Crystal  Symmetry  System  Method  Remark  Result  experiment
SnRh4Ba2Sb3  P-4m2  -  r²SCAN  -  5p orbital population per Ba atom (occupied states) 6.0; occupied Ba 5p band center relative to the Fermi level -13.26 eV; 4d orbital population per Rh atom (occupied states) 8.6; occupied Rh 4d band center relative to the Fermi level -2.33 eV; 5s orbital population per Sn atom (occupied states) 1.5; occupied Sn 5s band center relative to the Fermi level -7.48 eV  -
ZnAcKS3  P2_1/m  -  r2SCAN+rVV10  -  energy above the convex hull 88 meV/atom; E_coh per atom 4.31 eV per atom; mass density 4.08 g/cm³; ΔHf (incl. SOC) -1.697 eV per atom  -
PbNi4Sc  Cmmm  -  HSE  -  minimum optical phonon frequency ω_min at the Γ point (imaginary modes negative) -44.88 1/cm  -
SiS2 (silicon(IV) sulfide)  P-4m2  -  r2SCAN+rVV10  -  formation energy -0.69 eV per atom  SiS2 (Ibam): formation enthalpy -250.6 kJ/mol (298 K)
ZnCaF4  Cmc2_1  -  r²SCAN  -  V/N 12.8 Å^3/atom  ZnCaF4 (I41/a): volume 13.00 Å³/atom (diffraction)
OsNa2O4  P-62m  -  r2SCAN + spin-orbit coupling  The undoped crystal's own electrons and holes change the coefficient by 10 μV/K or more up to 10¹⁹ per cm³ at 600 K and up to 10²⁰ at 900 K, and the second set's often at heavier doping and lower temperature too. Those values hang on the gap, and on giving electrons and holes the same relaxation time. r2SCAN usually makes a gap too narrow. HSE06 gives these bands a gap of 1.79 eV  S (undoped, τ ∝ 1/DOS, 300 K) 918 μV K⁻¹; S (undoped, τ ∝ 1/DOS, 600 K) 540 μV K⁻¹; S (undoped, τ ∝ 1/DOS, 900 K) 416 μV K⁻¹  -
Ba4Sr4Ca5  P-1  neutral Ca-on-Ba antisite, 26-atom cell, from the pure elements  PET-OMat-S (machine-learned potential)  -  energy of formation 0.03 eV  -
Cu2As2O7  C2/m  -  r²SCAN  -  minimum As–O interatomic distance 1.66 Å; minimum Cu–O interatomic distance 1.91 Å  -
Al4O5  P2_1  -  r²SCAN  -  net spin moment 0.00 Bohr magnetons per atom  -
CdRbCsBr4  P2_1/m  -  r2SCAN+rVV10  -  electron effective mass along the b axis 0.40 m_0; effective mass of electrons at an angle of 15° to the crystallographic c axis 0.42 m_0; electron effective mass m* along a direction tilted 15° from the reciprocal axis a* 0.47 m_0  -
LiBF4  P3121  -  r²SCAN  -  dimensionless Fröhlich coupling strength for electrons 4.95; polaron binding energy E_pol (electron) 283 meV; effective mass of the electron polaron 2.7 m_0; hole Fröhlich parameter αh 31.3; mean longitudinal optical phonon energy 53 meV  -
InMn8Zr3  P3m1  -  r²SCAN  -  4d orbital population per Zr atom (occupied states) 3.3; occupied Zr 4d band center relative to the Fermi level -1.77 eV; 3d orbital population per Mn atom (occupied states) 5.6; occupied Mn 3d band center relative to the Fermi level -2.90 eV; 5s orbital population per In atom (occupied states) 1.3; occupied In 5s band center relative to the Fermi level -6.32 eV  -
BaMg2  P63/mmc  -  r²SCAN  -  CIE L* 82; a* (CIELAB colour) 3; CIELAB yellow-blue coordinate b* 2; C* 3  -
Ta2Zr  Fd-3m  -  r²SCAN  -  site-projected magnetic moment of Zr 0.31 μ_B; site-projected magnetic moment of Ta 0.09 μ_B  -
CrMoSi  Pnma  u: 6.5, double counting: fixed, bands: r2scan, kelvin: 600  r2SCAN+DMFT at 600 K with U = 6.5 eV and a fixed double counting  -  magnetic-ion share of the DMFT DOS at the gap edge where that share is smaller (0 if gapless or if a wide band sets the gap) 0.00 %  -
open-framework Si (Si24)  Cmcm  (001) surface, ending in Si over Si and Si, from the bulk band edges  HSE  -  CBM depth below vacuum 3.89 eV  Si (cubic, Fd-3m): surface electron affinity 4.05 eV
Hf2Ti3NbN6  P-3m1  -  WC  doubtful: it includes the strain energy of another functional's geometry  formation energy -2.05 eV per atom  -
CuPb2Li2B4O10  C2/c  -  r²SCAN  -  C11 96.6 GPa; C12 50.6 GPa; C13 58.3 GPa; C22 99.6 GPa; C23 48.5 GPa; C33 99.8 GPa  -
Zn2CdMgS4  P-42m  biaxial ε∥ = +2%, (001) plane  MS2  -  theoretical Eg (direct) 2.299 eV  -
InAsO4 (indium orthoarsenate)  I4_1/amd  -  r²SCAN  -  phonon free energy at 50 K 72 meV/atom; phonon free energy at 100 K 71 meV/atom; phonon free energy at 200 K 61 meV/atom; phonon free energy at 298 K 44 meV/atom; phonon free energy at 600 K -43 meV/atom; phonon free energy at 1000 K -212 meV/atom  -
La2CuZn16  R3m  -  r²SCAN  -  intraband plasma frequency 3.64 eV; RMS Fermi velocity 5.16 ×10⁵ m/s; interconnect figure of merit ρλ 20.9 ×10⁻¹⁶ Ω m²; ωp,min 3.60 eV; largest principal value of ωp 3.72 eV; ρ × λ (best axis) 20.8 ×10⁻¹⁶ Ω m²  -
FeMnGeO4  Imma  -  PBE+U  -  theoretical lowest unoccupied minus highest occupied band energy on the Brillouin-zone sampling grid (can exceed the band gap, 0 if smaller than 0.1 eV) 1.04 eV  -
Ru4Al3In9  P1  -  r²SCAN  -  frequency of the highest optical mode at Γ in the computed cell 349.9 1/cm; mixing enthalpy with respect to P42/mnm RuIn3 and P42/mnm RuAl3 29.79 meV/atom  -
triclinic HfZrO4(001) [baddeleyite (001)]/MnS(100) junction  -  -  r2SCAN+rVV10  -  work of interfacial separation 1.56 J/m2; d_min (film–substrate) 2.03 Å; interfacial dipole energy 0.19 eV  -
AlIn3Au2  P-4m2  -  r²SCAN  -  C11 118 GPa; C12 54.8 GPa; C13 67.5 GPa; C33 110 GPa; C44 31.6 GPa; C66 21.9 GPa  -
SnNi3  P6_3/mmc  uniaxial strain ∥ [0001]: +2%  MN15-L  -  theoretical band gap 0.00 eV  unstrained SnNi3 (P63/mmc): band gap 0 eV (metallic, no gap)
In2Sc6N  Fm-3m  biaxial ε∥ = +1.5%, (111) plane  GGA-PBEsol  -  theoretical band gap 0.00 eV  -
BaSrRhH5  Imm2  +1.2% uniaxial strain along [100]  SevenNet-l3i5 (machine-learned potential)  -  strain energy per atom 0.286 meV/atom; stress along the uniaxial loading direction (positive for tension) 0.505 GPa  -
TcSc2Na2O6  C2/m  -  r2SCAN shifted to the HSE06 gap  -  energy at which direct absorption first reaches 1 per micrometre 3.75 eV; theoretical onset energy in excess of the band gap Eg 0.24 eV; energy at which direct absorption first reaches 10 per micrometre 5.09 eV; coefficient of direct absorption for 589 nm light 0.00 per μm; η_max of an ideal 0.5 μm thick solar cell (direct transitions only) 0.5 %  -
FeZr10Sb5  I422  -  r²SCAN  -  maximum spin moment within an atomic sphere 2.78 μ_B  -
ZnMgLa2Te5  Cmc2_1  -  r2SCAN+rVV10  -  Pugh's ratio B/G 1.93; speed of longitudinal sound waves 3.79 km s⁻¹; shear-wave speed cs 2.10 km s⁻¹; average acoustic velocity 2.34 km s⁻¹; TD 224 K; κ_min 0.46 W m-1 K-1  -
CaMg8Al4  C2/m  neutral Ca interstitial, 26-atom cell, from the pure elements  SevenNet-l3i5 (machine-learned potential)  -  energy of formation 1.16 eV  -